monoclinic C12H12Cu2O4S4 in #14 by r2SCAN+rVV10 → convex hull distance ΔE_hull 230 meV/atom, cohesive energy Ec 4.71 eV per atom, crystallographic density Dx 2.02 g/cm³
tetragonal Ba2CuWO6 in #139 by r²SCAN → ratio of bulk modulus to shear modulus 2.00, longitudinal wave velocity 5.31 km/s, transverse sound velocity 2.91 km/s, average sound velocity 3.24 km/s, Debye characteristic temperature 405 K, minimum lattice thermal conductivity κ_min 1.1 W/m-K
VRuCoGa in P4mm by AM05 → magnetization M 0.2 μB per atom; vs experiment: VRuCoGa (alloy, Pm-3m): saturation moment per atom 0.21 μB (5 K, VSM magnetisation isotherm up to 40 kOe)
silicon, substitutional Cu by r2SCAN with HSE06 band edges → (−/2−) charge transition level above the VBM 1.12 eV, (−/2−) charge transition level below the CBM 0.03 eV; vs experiment: Si (Fd-3m): defect level below the conduction band 0.167 eV (for Cu, substitutional, double acceptor (-/2-), DLTS activation energy), defect level below the conduction band 0.16 eV (for Cu, double acceptor, substitutional)
CaLaN in P4/nmm by r2SCAN+rVV10 → crystallographic density Dx 4.34 g/cm³
tetragonal Y2IrRh in #123, Fe atom occupying a Rh lattice site, substitution level 1/8 by HSE06 → mean density of states in a window of roughly ±0.4 eV centred on EF 0.306 states/eV per atom, DOS spin polarization near EF 15.80 %, total spin moment ms of the cell 4.121 Bohr magnetons, max. atomic spin moment ms 3.376 Bohr magnetons
orthorhombic Y3AuSe2 in #71 by r2SCAN+rVV10 → distance between the nearest yttrium and gold atoms 2.87 Å, distance between the nearest yttrium and selenium atoms 2.91 Å
Sr2YbSbO6 in P21/c, (001) surface, ending in 2 O over YbSb, from the bulk band edges by r²SCAN → conduction band minimum below the vacuum level 4.4 eV
(10-10)-oriented hexagonal LuCuIn surface in #189, outermost layer a half layer of LuCuIn, subsurface In by r²SCAN → E_vac − EF 4.0 eV
monoclinic strontium germanate in #14 by r²SCAN → effective electron mass at 9° to the [10−1] direction 0.41 m0, effective electron mass at 16° to the [101] direction 0.44 m0, electron effective mass along [010] 0.45 m0
AlBr2Cl in Amm2 by r2SCAN+rVV10 → convex hull distance ΔE_hull 56 meV/atom, cohesive energy Ec 3.40 eV per atom, crystallographic density Dx 3.43 g/cm³
rhombohedral Mg6Al7 in #166 by r²SCAN → worst-axis ρ0λ 15.0 ×10⁻¹⁶ Ω m²